crystal, symmetry, system, theory, remark, result, measured
GeI₂, "R3̄m, #166", -, rVV10, -, shear modulus (Hill average) 8.83 GPa; Young's modulus (Hill average) 22.96 GPa; elastic constant C11 38.23 GPa; elastic constant C12 13.43 GPa; elastic constant C13 10.72 GPa; elastic constant C33 28.51 GPa, -
Ba3SrCuO5, Cmcm, "double counting: following, kelvin: 600", PBEsol+DMFT at 600 K, -, "magnetic ions' share of the states at the poorer edge of the gap by DMFT, taken as 0 if there is no gap or a wide band sets it 50 %", -
MgHgS2, P-4m2, -, PBEsol, -, lowest optical phonon at the zone centre (negative if imaginary) 52.90 cm⁻¹, -
AlB2-type NbB₂, -, -, r²SCAN, -, lowest optical phonon at the zone centre (negative if imaginary) 424.4 cm⁻¹; resistivity from phonons at 300 K (in the basal plane) 9.856 μΩ cm; resistivity from phonons at 300 K (along c) 9.805 μΩ cm; electron-phonon coupling constant λ 0.800; electrons' mean free path at 300 K 6.710 nm, "resistivity 32 μΩ cm (hexagonal), resistivity 12 μΩ cm (298 K, probably sintered sample), electron–phonon coupling constant 0.36 (polycrystal, by McMillan's formula, McMillan formula from calorimetric Tc and Debye temperature)"
Hf₂MoTiN₄, "I4/mmm, #139", -, PET-OMat-S (machine-learned potential), -, lowest optical phonon at the zone centre (negative if imaginary) -178.9 cm⁻¹, -
Mg₂AsBr, "R3m, #160", -, PBEsol, -, bulk modulus 28 GPa, -
K₇SbS₆, "R3, #146", -, HSE06, -, theoretical least direct gap 1.37 eV, -
CuAu-ordered GaAlAs₂, -, uniaxially strained by +0.8% along [001], GFN1-xTB (tight binding), -, "energy relative to the unstrained cell 0.232 meV/atom; uniaxial stress, positive in tension 0.415 GPa", -
Na7Co3Al4O14, C2/m, -, r²SCAN+rVV10, -, formation energy -2.32 eV/atom, -
RuCu₂Al, "P3̄m1, #164", -, r²SCAN, without LO-TO splitting, highest zone-center phonon 323 cm-1, -
RbN₃, "P4/mmm, #123", at p = 12 GPa, r²SCAN, doubtful, hole mass (harmonic mean over directions) 1.511 m_e, -
BaCd, Pm-3m, -, r²SCAN, -, resistivity at 300 K of a square wire 8 nm wide in r2SCAN 38.0 μΩ cm, -
LiBr, "Fm3̄m, #225", cell parameters taken from LiCl, PBE, -, theoretical band gap 5.70 eV, "unstrained LiBr (rock salt, Fm-3m): band gap 7.6 eV (mostly low-temperature values)"
SrZn₂N₂, "P2/m, #10", uniaxially strained by -0.8% along [100], PET-MAD-S 1.6 (machine-learned potential), -, "energy relative to the unstrained cell 0.328 meV/atom; uniaxial stress, positive in tension -0.885 GPa", -
B3N2P, P-6m2, -, r²SCAN+rVV10, -, theoretical smallest direct gap 0.254 eV, -
Ga₂AlP₂As, "I4̄m2, #119", -, HSE06@PBE, -, theoretical smallest direct gap 2.200 eV, -
Au/GaP(110) interface with its 3-plane Si interlayer terminated by H on the Au side, -, -, LDA, -, electron barrier 1.68 eV; log10 of the density of mid-gap states 13.22 per eV and cm²; work of separation 0.982 J/m²; pinning slope S 0.13, -
CdI2-type MgBr2, P-3m1, -, vdW-DF3-opt2, -, density 3.87 g/cm³; energy above competing phases -840 meV/atom, density 3.72 g/cm³ (trigonal)
CrTi2O6, C2/c, -, PBE, -, density 3.98 g/cm³; energy above competing phases 55 meV/atom; cohesive energy 6.33 eV/atom; states at Fermi level 0.17 per eV per atom, -
BaGeSe3, Cmc21, -, r²SCAN+rVV10, -, density 5.15 g/cm³; cohesive energy 4.07 eV/atom, "BaGeSe3 (Pnnm): density 4.93 g/cm³ (single crystal, X-ray density, X-ray diffraction)"
PbSbF₅, "Imm2, #44", -, HSE06, -, theoretical least direct gap 4.07 eV, -
NbMo₄SiB₂, "I4/mcm, #140", -, r²SCAN, -, volume 12.9 Å³/atom, -
K4NiO4, I-4, -, HSE06, -, largest atomic moment 1.20 μB; magnetisation 0.14 T, -
CsHgSe, "Cmcm, #63", -, MACE-MPA-0 (machine-learned potential), doubtful: it relaxed to a cell whose proportions differ from the given one's by over 8%, lowest optical phonon at the zone centre (negative if imaginary) -101.5 cm⁻¹, -